formula, space group, system, method, result, expt.
NaGdCu₂F₈, I422, -, DFT-r2SCAN, formation energy from the elements -2.90 eV per atom, -
Ca₂Mn₂N₃, C2/m, -, DFT-r2SCAN, "normalized volume derivative of the magnetic moment, (V/M)(dM/dV) 0.81; inverse volume compressibility 108 GPa", -
BiFeO3, Pm, -, r²SCAN+U, energy separation to the next valence band of the same spin 0.00 eV, -
copper aluminate (CuAl₂O₄), Cm, -, DFT-r2SCAN, nearest-neighbour bond length d(Al–O) 1.79 Å; nearest-neighbour bond length d(Cu–O) 1.92 Å, -
Y₅Sc₅Si₆, Amm2, -, DFT-r2SCAN, worst-axis resistivity scaling figure of merit ρ0 × λ 43.6 ×10⁻¹⁶ Ω m²; spin polarization of the current 25 %, -
SrInGaSnO₆, R3, cell parameters taken from SrAlInSnO₆, r²SCAN+D3(BJ)-ATM, minimum optical phonon frequency ω_min at the Γ point (imaginary modes negative) 134.0 1/cm; average ε∞ 4.007; static refractive index n(0) averaged over directions 2.002; double refraction (ne − no) -0.027, -
YNiGa₂, Cmcm, "(010) facet, spin polarization neglected", DFT-r2SCAN, vacuum work function 2.85 eV, -
Bi₃AsSe₃, P2₁/m, conduction-band electrons, HSE06 with spin–orbit coupling, "S (900 K, doping 1e+18 cm⁻³) -53 μV/K; S (900 K, doping 1e+19 cm⁻³) -78 μV/K; S (900 K, doping 1e+20 cm⁻³) -158 μV/K; S (900 K, doping 1e+21 cm⁻³) -80 μV/K", -
TiNiP, P2₁/m, -, DFT-r2SCAN, worst-axis resistivity scaling figure of merit ρ0 × λ 29.7 ×10⁻¹⁶ Ω m², -
SrCoF₅, C2/c, -, r²SCAN+U, C44 31.5 GPa; C55 42.2 GPa; C66 13.7 GPa; C15 38.2 GPa; C25 -20.1 GPa; C35 -25.9 GPa, -
Ba₂ScIrO₆, Fm3̄m, -, DFT-r2SCAN, magnetization 0.17 T; spin polarisation P(EF) -100 %, -
CuC3H6S3I, P-1, -, r²SCAN+rVV10, V/N 14.6 A^3/atom, "volume 15.49 Å³/atom (293 K, diffraction)"